According to DFT-HSE06, the W 4f7/2 core level of Ta₂W₂O₁₁ (R3̄m) has a binding energy E_B (E_VBM = 0) of 31.95 eV.

At the r2SCAN+rVV10 shifted to the HSE06 gap level, CuC₃N₂H₄Cl₃ (P1̄) shows an optical absorption edge at 1 μm⁻¹ (direct transitions only) of 2.94 eV, a theoretical absorption threshold measured from the band-gap energy of 0.02 eV, an optical absorption edge at 10 μm⁻¹ (direct transitions only) of 2.95 eV, an α_direct at λ = 589 nm of 0.00 per μm and an ideal solar cell efficiency η (thickness L = 0.5 μm, direct absorption) of 4.8 %.

At the DFT-PBEsol level, MgTi₅ (P6̄m2) shows a ρλ along the c-axis of 53.03 10⁻¹⁶ Ω m².

At the DFT-r2SCAN level, YGeF7 (P21/c) shows an electron polaron coupling constant α of 4.49, an electron polaron binding energy E_p of 260 meV, a polaron effective mass m*_p (electron) of 2.6 m_0 and a ⟨ħω_LO⟩ of 54 meV.

At the r2SCAN+rVV10 level, a LaYO₃(001)/HoNiSb(110) stack shows a work of separation per unit area of 2.05 J/m², a minimum interfacial distance of 1.95 angstrom and a dipole potential step across the interface of -2.21 eV.

At the r2SCAN+rVV10 level, CsPSeS₂ (Immm) (for T = 300 K) shows a median speed of the phonons responsible for heat conduction along the hardest heat-flow direction of 1.0 km s⁻¹ and a median phonon scattering time for heat-carrying modes in the direction of poorest heat conduction of 9.3 ps.

According to r2SCAN+U+rVV10, V₂O₂IBr (Pmm2) has an unsigned quadrupole coupling constant (QCC) of Br of 102 MHz and a highest ν_NQR(Br) of 50.9 MHz.

At the DFT-r2SCAN level, YSiO (R3̄m) shows an effective mass of holes in the a–b plane of 3.0 m_0 and a c-axis hole effective mass of 0.40 m_0.

At the DFT-r2SCAN level, SrRh₂Al₅ (Immm) shows a Sr 4d PDOS at E_F (states/eV/Sr atom) of 0.39, a Rh 4d PDOS at E_F (states/eV/Rh atom) of 0.41 and an Al 3p PDOS at E_F (states/eV/Al atom) of 0.36.

At the r2SCAN+D3(BJ) level, stibnite Sb₂S₃ (Pnma) (uniaxial [001] strain of +1.5%, laterally clamped) shows a hole conductivity effective mass (directional harmonic mean) of 0.621 m_0, an elastic strain energy of 0.632 meV atom⁻¹ and a uniaxial stress (tension positive) of 0.623 GPa.

At the revPBE level, orthorhombic Cr₇C₃ shows a formation energy per atom of -0.08 eV per atom. Measurements on it find a formation enthalpy of -149.2 kJ/mol (298 K, adiabatic oxygen combustion calorimetry).

At the r2SCAN+rVV10 level, RaSr₄Cl₁₀ (R3̄m) shows a nearest-neighbour bond length d(Sr–Cl) of 2.97 angstrom and a nearest-neighbour bond length d(Ra–Cl) of 3.15 angstrom.